Simulation summary

| Crystal | Space group | System | experimental value | Method | Remark | Result |
|---|---|---|---|---|---|---|
| Sr4Ta2O9 (strontium tantalum oxide) | P6_3/m, #176 | Eu incorporated on the Sr sublattice, 2b (0 0 0), allowed μi giving the lowest defect E_form | - | r²SCAN with HSE06 band edges | - | ΔEf(q = +2) with the Fermi energy at the VBM -3.18 eV; ΔEf(q = +1) with the Fermi energy at the VBM -3.31 eV; ΔEf(q = 0) with the Fermi energy at the VBM 0.12 eV; ΔEf(q = -1) with the Fermi energy at the VBM 5.52 eV |
| FeCuN | P4/nmm | - | - | DFT-PBEsol | - | formation enthalpy 0.11 eV atom⁻¹ |
| Co-Pt compound CoPt2 | P-3m1, #164 | - | - | DFT-r2SCAN | - | theoretical density 17.63 g/cm³; energy above the lowest-energy combination of other phases 84 meV atom⁻¹; cohesion energy 5.43 eV atom⁻¹; DOS at EF 0.92 per eV per atom |
| Rh-Ir-Pt compound RhIr2Pt6 | Fmmm, #69 | - | - | DFT-r2SCAN | - | average volume per atom 14.9 Å^3/atom |
| Ti4TaN4 (titanium tantalum nitride) | I4/m, #87 | - | - | DFT-r2SCAN | with spin-orbit coupling | energy above the lowest-energy combination of other phases 42 meV atom⁻¹ |
| Zr3Mn8Si (zirconium manganese silicide) | Cm, #8 | - | - | DFT-r2SCAN | - | density of states at the Fermi level 0.54 per eV per atom |
| molybdenum hexafluoride | Im-3m, #229 | at 6 GPa | - | vdW-DF | - | lowest q = 0 optical phonon frequency ν_opt (minus sign if imaginary) -135.3 cm⁻¹ |
| FeCuLuBaO5 | P4mm, #99 | - | - | r²SCAN+U | without LO-TO splitting | highest optical phonon frequency at Γ 626 cm⁻¹ |
| Ni-Cu-Zn compound NiCu2Zn | P4/mmm, #123 | (111) slab, NiCu2Zn-terminated, with NiCu2Zn beneath | - | DFT-r2SCAN | - | WF 4.84 eV |
| Y2ZnGe2 | C2/m | - | - | DFT-r2SCAN | - | G 52.7 GPa; Young modulus 130 GPa; Poisson ratio (ν) 0.24; theoretical density 6.15 g/cm³; B 82.2 GPa; universal anisotropy factor AU 0.19 |
| BiGaV2O8 (bismuth gallium vanadium oxide) | P-3m1, #164 | - | - | DFT-HSE06 | - | ion-clamped dielectric constant 4.11; refractive index 2.03; birefringence δ 0.175; below-gap reflectance 0.115; electronic polarizability αe 20.1 Å³ per formula unit |
| InN | P42/mnm | - | InN (P63mc): volume 15.39 Å³/atom (diffraction) | DFT-r2SCAN | - | average volume per atom 16.3 Å^3/atom |